scheelite-type CaMoO4 (I41/a): theory against experiment

Shear modulus: calculated: r2SCAN+U 41 GPa; r2SCAN+rVV10 43 GPa; DFT (LDA) 38.1 GPa; DFT (r2SCAN) 41 GPa; r2SCANh 41.9 GPa; DFT (PBEsol) 36.53 GPa; PBE+D3 37.7 GPa; hybrid DFT (HSE06) 37.9 GPa; DFT (PBE) 33.8 GPa; LAK 43.3 GPa; rev-vdW-DF2 38.5 GPa; vdW-DF3-opt2 39.1 GPa; r2SCAN0 43.3 GPa; rVV10 39.3 GPa | lab: 40 GPa (tetragonal, single crystal, 298 K, Hill average of single-crystal constants, adiabatic, ultrasonic pulse); 39.84 GPa (293 K, Hill average from single-crystal elastic constants); 39.9 GPa (powellite, single crystal, 298 K, isotropic average)
Lattice constant a: calculated: r2SCAN0 5.203 Å; PBE0 5.237 Å; DFT (PBE) 5.284 Å; DFT (PBEsol) 5.21 Å; DFT (r2SCAN) 5.227 Å; HSE06+D3 5.181 Å; LAK 5.245 Å; rVV10 5.258 Å; vdW-DF-cx 5.213 Å; DFT (LDA) 5.134 Å; SCAN 5.211 Å; RPBE 5.363 Å; hybrid DFT (HSE06) 5.24 Å; BLYP 5.34 Å | lab: 5.24 Å (H0_4)
Entropy at 300 K: calculated: DFT (r2SCAN) 118.6 J/(K mol CaMoO4); PET-OMAD-S (machine-learned potential) 124.9 J/(K mol CaMoO4); DFT (PBEsol) 123.1 J/(K mol CaMoO4) | lab: 122.6 J/(mol K) (standard entropy, 298.15 K, evaluated compilation); 122.2 J/(mol K) (standard entropy, 298.15 K, low-temperature calorimetry); 29.3 cal/(mol K) (standard entropy, 298 K)
Formation energy: calculated: MS-PBEl -2.497 eV/atom; DFT (r2SCAN) -2.755 eV/atom; hybrid DFT (HSE06) -2.548 eV/atom; PET-OMATPES (a learned potential that was trained on r2SCAN), at its own relaxed structure and not DFT's -2.744 eV/atom; vdW-DF-cx -2.76 eV/atom; the RPA on formation and cohesion (on PBEsol's orbitals) -2.6 eV/atom; r2SCAN+D3 -2.775 eV/atom; DFT (PBE) -2.552 eV/atom; PBE0 -2.564 eV/atom; DFT (PBEsol) -2.599 eV/atom; MS2 -2.586 eV/atom; RPA@r2SCAN -2.628 eV/atom; PET-MAD (a learned potential that was trained on r2SCAN), at its own relaxed structure and not DFT's -2.751 eV/atom; DFT (LDA) -2.884 eV/atom | lab: -1541.4 kJ/mol, or -2.6626 eV/atom (formation enthalpy, single crystal, 298 K); -1546 kJ/mol, or -2.6705 eV/atom (formation enthalpy, tetragonal, 298 K); -372.3 kcal/mol, or -2.691 eV/atom (formation enthalpy, 298 K)
Thermal expansion at 300 K: calculated: PET-OMAD-S (machine-learned potential) 14.44 10⁻⁶/K; DFT (r2SCAN) 11.64 10⁻⁶/K; DFT (PBEsol) 12.48 10⁻⁶/K | lab: 15.9 10⁻⁶/K (scheelite, polycrystal, 298 to 1123 K, dilatometry)
Static dielectric constant: calculated: hybrid DFT (HSE06) 11.1; HSE06+D3 10.7; RPBE 14.2; DFT (r2SCAN) 10.9; DFT (LDA) 12.1; PBE0 11.1; r2SCAN+rVV10 10.8; PBE+U 12.4; revPBE 13.6; r2SCAN+D3(BJ)-ATM 10.83; DFT (PBEsol) 11.9; r2SCANh 10.6; BLYP 12.6; DFT (PBE) 12.1 | lab: 10.79 (scheelite, tetragonal, ceramic, microwave dielectric measurement); 9.5 (ceramic, microwave, sintered with Y2O3-Li2O aid at 775 C)
Grüneisen parameter at 300 K: calculated: DFT (PBEsol) 1.246; DFT (r2SCAN) 1.241; PET-OMAD-S (machine-learned potential) 1.413 | lab: 0.884 (293 K, Hill average from single-crystal elastic constants)
Heat capacity at 300 K: calculated: DFT (r2SCAN) 113.8 J/(K mol CaMoO4); PET-OMAD-S (machine-learned potential) 116.3 J/(K mol CaMoO4); DFT (PBEsol) 115.1 J/(K mol CaMoO4) | lab: 114.3 J/(mol K) (heat capacity, 298.15 K, low-temperature calorimetry); 115 J/(mol K) (heat capacity, tetragonal); 117.04 J/(mol K) (heat capacity, 298 K); 114.2 J/(mol K) (heat capacity, 296.43 K)
Density: calculated: DFT (PBE) 4.11 g/cm³; PBE0 4.23 g/cm³; hybrid DFT (HSE06) 4.22 g/cm³; DFT (r2SCAN) 4.27 g/cm³; r2SCAN+rVV10 4.34 g/cm³; DFT (PBEsol) 4.329 g/cm³; r2SCANh 4.29 g/cm³; r2SCAN+U 4.27 g/cm³; rVV10 4.19 g/cm³ | lab: 4.256 g/cm³ (powellite (scheelite type), 298 K, X-ray density, X-ray diffraction); 4255 kg/m³, or 4.255 g/cm³ (tetragonal 4/m, single crystal); 4.34 g/cm³ (powellite, average specific gravity of natural samples); 4.23 g/cm³ (powellite, specific gravity of mineral)
C44: calculated: optB86b-vdW 35.3 GPa; PBE+U 30 GPa; DFT (PBE) 30.1 GPa; DFT (PBEsol) 33 GPa; DFT (r2SCAN) 37.69 GPa; rVV10 36.1 GPa; HSEsol 36.4 GPa; SCAN 36.9 GPa; LAK 39.8 GPa; vdW-DF-cx 34.7 GPa; DFT (LDA) 35.7 GPa; PET-OMAD-S (machine-learned potential) 32.68 GPa; PBE0 34.2 GPa; hybrid DFT (HSE06) 33.8 GPa | lab: 36.9 GPa (tetragonal 4/m, single crystal)